{"formula": "B1 tantalum monocarbide", "xc": "DFT-PBEsol", "lattice constant a [Å]": 4.440, "density [g/cm³]": 14.65, "mean distance to the nearest neighbour [Å]": 2.220, "shortest distance from Ta to its first shell of neighbours [Å]": 2.220, "longest distance from Ta to its first shell of neighbours [Å]": 2.220, "expt.": "a = 4.456 Å, density = 14.65 g/cm³ (cubic, single crystal, 298 K)"}
{"formula": "B1 yttrium mononitride", "xc": "DFT-PBEsol", "lattice constant a [Å]": 4.855, "density [g/cm³]": 5.973, "mean distance to the nearest neighbour [Å]": 2.428, "shortest distance between two atoms [Å]": 2.428, "expt.": "a = 4.877 Å (NaCl type, 296 K), density = 5.89 g/cm³ (X-ray density)"}
{"formula": "AlB2-type scandium diboride", "case": "at 20 GPa", "xc": "DFT-PBEsol", "lattice constant a [Å]": 3.049, "lattice constant c [Å]": 3.372, "density [g/cm³]": 4.072, "mean distance to the nearest neighbour [Å]": 1.986, "shortest distance from B to its first shell of neighbours [Å]": 1.760, "longest distance from B to its first shell of neighbours [Å]": 1.760, "expt.": "ScB2 (P6/mmm) at ambient pressure: density = 3.65 g/cm³; ScB2 (hexagonal, P6/mmm) at ambient pressure: a = 3.146, c = 3.518 Å"}
{"formula": "metacinnabar (mercuric sulfide)", "xc": "DFT-PBEsol", "lattice constant a [Å]": 5.883, "density [g/cm³]": 7.590, "mean distance to the nearest neighbour [Å]": 2.547, "mean distance from Hg to its 4 nearest neighbours [Å]": 2.547, "expt.": "a = 5.852 Å (β), density = 7.73 g/cm³ (β (black), powder)"}
{"formula": "ordered Mg₀.₅Zn₀.₅O", "sg": "R3m", "case": "+1.5% uniaxial strain along [11-20]", "xc": "DFT-PBEsol", "lattice constant a [Å]": 3.223, "lattice constant c [Å]": 15.65, "density [g/cm³]": 4.257, "mean distance to the nearest neighbour [Å]": 1.969, "shortest distance from Zn to its first shell of neighbours [Å]": 1.969, "longest distance from Zn to its first shell of neighbours [Å]": 1.987}
{"formula": "Ga2SbAs", "sg": "P4mm", "xc": "PBE+D3(BJ)", "lattice constant a [Å]": 4.341, "lattice constant c [Å]": 4.663, "density [g/cm³]": 6.350, "mean distance to the nearest neighbour [Å]": 2.669, "mean spacing of the layers [Å]": 4.663}
{"formula": "orthorhombic lanthanum indate", "xc": "DFT-PBE", "lattice constant a [Å]": 6.011, "lattice constant b [Å]": 8.346, "lattice constant c [Å]": 5.770, "density [g/cm³]": 6.924, "mean distance to the nearest neighbour [Å]": 2.232, "shortest distance from In to its first shell of neighbours [Å]": 2.188, "expt.": "a = 5.92, b = 8.2, c = 5.71 Å (polycrystal, 95% dense, powder X-ray diffraction, on the paper's own axes)"}
{"formula": "ordered Ge₀.₂Si₀.₈", "sg": "R3m", "xc": "DFT-PBEsol", "lattice constant a [Å]": 3.873, "lattice constant c [Å]": 47.40, "density [g/cm³]": 2.993, "mean distance to the nearest neighbour [Å]": 2.360, "shortest distance from Si to its first shell of neighbours [Å]": 2.348, "longest distance from Si to its first shell of neighbours [Å]": 2.401}
{"formula": "Ni₃CdN", "sg": "Pm3̄m", "xc": "DFT-PBEsol", "lattice constant a [Å]": 3.797, "density [g/cm³]": 9.174, "mean distance to the nearest neighbour [Å]": 2.056, "expt.": "a = 3.852 Å (powder)"}
{"formula": "half-Heusler TiPdGe", "case": "at 20 GPa", "xc": "DFT-PBEsol", "lattice constant a [Å]": 5.682, "density [g/cm³]": 8.214, "mean distance to the nearest neighbour [Å]": 2.461, "shortest distance from Pd to its first shell of neighbours [Å]": 2.461, "longest distance from Pd to its first shell of neighbours [Å]": 2.461, "change in volume [%]": -9.981}
{"formula": "CaCl2-type vanadium dioxide", "xc": "DFT-PBE", "lattice constant a [Å]": 4.587, "lattice constant b [Å]": 4.590, "lattice constant c [Å]": 2.843}
{"formula": "TaWC₂", "sg": "P4/mmm", "case": "-1.5% biaxial strain in the (001) plane", "xc": "DFT-PBEsol", "lattice constant a [Å]": 3.056, "lattice constant c [Å]": 4.427, "density [g/cm³]": 15.62, "mean distance to the nearest neighbour [Å]": 2.161, "shortest distance from Ta to its first shell of neighbours [Å]": 2.161, "longest distance from Ta to its first shell of neighbours [Å]": 2.214}